Simulation summary

At the r²SCAN level, CaCo4Sb12 in Im-3 shows a formation energy of -0.20 eV atom⁻¹.
According to a hybrid's calculation of manganese's light (HSE06 ΔSCF on r2SCAN+U's structure, scaled to measurement), TlCaBr3 in Cmcm has an emission energy E_em of Mn²⁺ of 2.12 eV.
At the r²SCAN level, Ca11Al14O32 in C2 shows a Miller's delta of 0.062 pm/V.
According to r2SCAN+rVV10, Cu2MnTe3(102) surface in Pmmn has a specific surface energy of 0.32 J m-2.
According to GGA-PBEsol, Pd8Ni3Pt in P1 (+0.8% uniaxial deformation along [100]) has a net spin moment of 0.45 Bohr magnetons per atom.
According to r2SCAN with HSE06 band edges, substitutional Sb on the Sn site in BaCu2SnS4 in P3_121 has a luminescence band width at 300 K for capture of a hole by the defect with charge 0 of 0.27 eV.
According to r²SCAN, Ti5Fe4Co in P4/mmm has a titanium 3d density of states at the Fermi energy per eV per titanium atom of 0.32, an iron 3d density of states at the Fermi energy per eV per iron atom of 0.36 and a cobalt 3d density of states at the Fermi energy per eV per cobalt atom of 0.28.
At the r²SCAN level, Nb4InC2N in P-6m2 shows an average QTAIM atomic volume of Nb of 12.7 Å3, an average QTAIM atomic volume of In of 23.2 Å3, an average QTAIM atomic volume of C of 11.1 Å3 and an average QTAIM atomic volume of N of 11.9 Å3.
At the HSE level, ordered Sn0.25Ge0.75Te(110) surface in Pmn2_1 (terminated by a half layer of Te, with Ge beneath, from the bulk band edges) shows an E_vac − E_CBM of 3.79 eV.
At the HSE level, Zn2(NH2)F3 in Cmcm shows a mean atomic volume of 13.3 Å^3/atom.
At the HSE06 + SOC level, hole-type charge carriers in ordered CdGeAs0.5P1.5 in C2 shows a (PF/τ)_max (300 K) of 9.5 ×10¹⁰ W/(m K² s), a (PF/τ)_max (600 K) of 33 ×10¹⁰ W/(m K² s) and a (PF/τ)_max (900 K) of 57 ×10¹⁰ W/(m K² s).
According to r²SCAN, Th2Ni17-type Ti2Be17 has a spectral width of the hyperbolic regime of 0.00 eV and a mean imaginary part of the interband dielectric function from 800 to 2500 nm of 36.